DFT results

## Sr<sub>2</sub>Si<sub>2</sub>Se<sub>5</sub> (No. 14), H<sub>i</sub>, defect formation energy minimized over growth conditions
r²SCAN+rVV10 with HSE06 band edges results
remark: further charges may be stable
charge-state +1 formation energy (E<sub>F</sub> at the VB maximum): 0.34 eV
charge-state -1 formation energy (E<sub>F</sub> at the VB maximum): 3.14 eV

## NiCo<sub>4</sub>Ir<sub>2</sub> (No. 44)
GGA-PBEsol results
remark: doubtful: it relaxed to a cell whose proportions differ from the given one's by over 8%
density of states N(E) averaged over approximately E<sub>F</sub> ± 0.4 eV: 1.376 states/eV per atom
spin polarization near E<sub>F</sub>: -18.94 %
maximum local spin moment: 1.660 μ_B

## Ga<sub>2</sub>Fe<sub>4</sub>Mn<sub>2</sub>C (No. 123)
r²SCAN results
density: 7.40 g/cc

## ordered Cs<sub>0.5</sub>Rb<sub>0.5</sub>AgBr<sub>0.5</sub>Cl<sub>1.5</sub> (No. 8)
HSE results
ΔH<sub>f</sub>: -1.34 eV atom⁻¹

## KCs<sub>2</sub>Sb (No. 216), (100) slab
r²SCAN+rVV10 results
surface energy per unit area: 0.37 J/m^2

## alpha-quartz SiO2 (P3221)
HSE results
calculated direct band gap: 8.109 eV
experiment: SiO2 (P42/mnm): optical gap 8.75 eV (single crystal, 290 K, optical absorption threshold)

## ZnNiVTi<sub>3</sub> (No. 44)
GGA-PBEsol results
volume: 14.3 Å³/atom

## tetragonal strontium nickel molybdate, (101) slab, half a layer of Ni termination above O, from the bulk band edges
r²SCAN+U results
surface ionization energy: 4.98 eV

## LuYO3 (Pnma)
r²SCAN results
remark: has imaginary modes; without LO-TO splitting
highest-frequency Γ mode without LO–TO splitting: 657 cm^-1

## C<sub>4</sub>H<sub>12</sub>GaNO (No. 14)
r²SCAN+rVV10 results
formation energy relative to the convex hull: 226 meV/atom
cohesive energy: 3.87 eV atom⁻¹
density: 1.63 g/cc

## Zn<sub>3</sub>Pd<sub>5</sub> (No. 55)
r²SCAN results
volume: 14.2 Å³/atom

## Sn<sub>2</sub>In<sub>4</sub>Ag<sub>2</sub>Au<sub>3</sub>Cu (No. 25)
r²SCAN results
ΔH<sub>f</sub>: -0.11 eV atom⁻¹

## AsTe2 (P21)
r²SCAN+rVV10 results
effective mass of electrons along the crystallographic b axis: 0.13 mₑ
effective electron mass at 17° to the a* axis: 1.1 mₑ
electron mass 17° off the c-axis: 1.5 mₑ

## SmIr2Sn2 (I4/mmm)
HSE results
calculated band-gap energy: 0.00 eV

## LaMg2InGe (I4mm)
r²SCAN results
bulk modulus K: 57 GPa

## Mg2Ti3O8 (P63mc), interstitial H
r²SCAN with HSE06 band edges results
remark: further charges may be stable
transition level ε(+/0) measured from the VBM: 3.71 eV
transition level ε(+/0) measured down from the CBM: 0.68 eV